Calculated properties

| compound | space group | system | lab value | functional | remark | result |
|---|---|---|---|---|---|---|
| germanium carbide | R-3m | under uniaxial strain of +3% in the [1-100] direction | - | GFN1-xTB (tight binding) | - | calculated bandgap energy 1.07 eV |
| K2AgInF6 | Fm-3m | - | - | r²SCAN | - | theoretical density 3.98 g cm⁻³; cohesive energy of the solid 3.80 eV/atom |
| SnSi2 | Imma | - | - | RPBE | - | mean atomic volume 25.3 Å3/atom |
| AgPS3 | C2/m | - | - | r2SCAN+D4 | - | calculated bandgap energy 1.58 eV |
| La4O4TeSe2 | Amm2 | - | - | r²SCAN | - | mean atomic volume 22.1 Å3/atom |
| GaBPSb | P3m1 | under biaxial strain of +1.5% in the (0001) plane | - | r²SCAN | - | mean atomic volume 19.8 Å3/atom |
| AcNi2Al5 | Immm | - | - | r²SCAN | - | calculated bandgap energy 0.00 eV |
| NbWMo2 | Fm-3m | - | - | r²SCAN | - | E_f -0.11 eV/atom |
| rocksalt lead telluride | - | under biaxial strain of +0.75% in the (001) plane | unstrained PbTe (Fm-3m): highest zone-centre phonon 31.69 cm⁻¹ (300 K, zone-centre TO phonon) | GGA-PBEsol | without LO-TO splitting | highest Γ-point phonon frequency 45 cm^-1 |
| Mo2CGe | P-6m2 | - | - | GGA-PBEsol | - | ρ × λ (directional average) 14.21 10⁻¹⁶ Ω m²; ab-plane ρ × λ 18.18 10⁻¹⁶ Ω m²; ρλ along the c-axis 9.892 10⁻¹⁶ Ω m²; Poisson's ratio (Voigt–Reuss–Hill average) 0.257; vL (polycrystal) 7.175 km/s; vt (polycrystal) 4.102 km/s |
| Sr2PdH3 | Immm | - | - | r²SCAN | - | mean atomic volume 16.9 Å3/atom |
| KAuPo2 | P4/mbm | - | - | r2SCAN+rVV10 | without LO-TO splitting | highest Γ-point phonon frequency 153 cm^-1 |
| ordered Ge0.5Si2.5P2 | Imm2 | - | - | r²SCAN | - | largest principal effective mass of holes 6.14 m_e; vertical energy spacing from the valence band edge to the next band below 0.81 eV; smallest splitting between the lowest and next conduction bands near the conduction band minimum 0.25 eV; minimum splitting between the top two valence bands near the VBM 0.68 eV; energy of the lowest opposite-spin conduction state above the conduction band minimum 0.00 eV; depth of the highest opposite-spin valence state below the valence band maximum 0.00 eV |
| spinel MgV2O4 | Fd-3m | - | density 4.31 g/cm³ (magnesiocoulsonite, spinel, natural mineral) | r²SCAN | - | theoretical density 4.30 g cm⁻³ |
| LiBaBi | P-6m2 | - | - | PBE+D3 | - | directionally averaged hole effective mass (harmonic mean) 0.083 m_e |
| cubic perovskite cesium zinc trifluoride | - | - | - | r²SCAN | - | theoretical density 5.65 g cm⁻³; formation energy ΔEcp relative to the most competing phases 42 meV atom⁻¹; cohesive energy of the solid 3.71 eV/atom |
| TaMoN2 | P-6m2 | - | - | r²SCAN | - | E_f -0.82 eV/atom |
| Sc2Pd2In | Immm | - | - | r²SCAN | - | E_f -0.79 eV/atom |
| elpasolite Cs2NaLaBr6 | Fm-3m | - | - | LDA | - | R(58.4 nm) from TDDFT 4.1 %; R(30.4 nm) from TDDFT 0.34 %; 1/α at 58.4 nm (TDDFT) 13.7 nm; 1/α at 30.4 nm (TDDFT) 107.5 nm; absorption length ratio L_abs(30.4 nm)/L_abs(58.4 nm) 7.9 |
| WHfN2 | P-6m2 | - | - | r²SCAN | - | N(E) within ~0.2 eV of EF 0.113 states/eV per atom; Hill-averaged shear modulus GH 208.6 GPa; Hill-averaged Young's modulus 512.3 GPa; c11 602.9 GPa; c12 183.3 GPa; c13 155.7 GPa |
| cesium uranate | I4/mmm | temperature: 300 | - | Boltzmann equation in PET-OMat, on a structure that the potential relaxed and DFT didn't | - | mean lattice thermal conductivity κL at room temperature (BTE, machine learning potential) 3.14 W/mK; BTE-calculated κ_latt in the direction of easiest heat flow at room temperature (ML interatomic potential) 4.32 W/mK; MLIP-BTE phonon thermal conductivity at room temperature, minimised over all directions 0.78 W/mK; ratio of largest to smallest principal lattice thermal conductivity at room temperature from the phonon Boltzmann equation with a machine-learnt potential 5.55; isotopically pure mean κL at room temperature (MLIP, BTE) 3.15 W/mK; average fractional linewidth Γ/ω at room temperature from the phonon BTE with an ML potential 3.3 % |
| CaCuICl2 | P-3m1 | - | - | r2SCAN+rVV10 | - | theoretical density 3.69 g cm⁻³; formation energy ΔEcp relative to the most competing phases 27 meV atom⁻¹; cohesive energy of the solid 3.82 eV/atom |
| CdZnGe2O6 | C2/c | - | - | DD-r2SCANH with spin-orbit coupling | - | excess of the smallest direct bandgap over the fundamental bandgap at the DD-r2SCANH level 0.10 eV |
| VFeRuSi | F-43m | - | - | r2SCAN+rVV10 | - | theoretical density 8.10 g cm⁻³; formation energy ΔEcp relative to the most competing phases 41 meV atom⁻¹; cohesive energy of the solid 5.82 eV/atom; density of states at the Fermi level 0.51 per eV per atom |
| UPuBr6 | P-6 | - | - | r2SCAN+rVV10 | the magnetic order is undecided | largest local moment 4.96 Bohr magnetons; saturation magnetic polarisation Js 0.39 T; absolute spin polarisation at the Fermi level 100 %; energy change from FM to the most stable non-FM ordering 3 meV per magnetic atom |
| AcIr4B4 | P42/n | - | - | r²SCAN | - | mean atomic volume 13.4 Å3/atom |
| Ag2CdO(CO3) | Pmn21 | - | - | r2SCAN+rVV10 | - | theoretical density 6.02 g cm⁻³; formation energy ΔEcp relative to the most competing phases 223 meV atom⁻¹; cohesive energy of the solid 4.15 eV/atom |
| GaTeCl | Pnnm | - | - | HSE | - | calculated Eg^dir 3.16 eV |
| ZrWAl6 | P4/mmm | - | - | SevenNet-l3i5 (machine-learned potential) | - | mean atomic volume 16.2 Å3/atom |
| wurtzite gallium nitride(10-10) surface | - | film thickness 11.2 Å | GaN (P63mc): surface ionisation energy 7.5 eV (p-type; sum of electron affinity and band gap) | GGA-PBE | - | surface ionisation energy 5.66 eV |
| CsLiIr4B4 | P4/mmm | - | - | GGA-PBE | - | theoretical density 9.81 g cm⁻³; formation energy ΔEcp relative to the most competing phases 12 meV atom⁻¹; cohesive energy of the solid 5.94 eV/atom; density of states at the Fermi level 0.16 per eV per atom |
| BAl2As3 | I-4m2 | - | - | GGA-PBE | - | mean atomic volume 20.2 Å3/atom |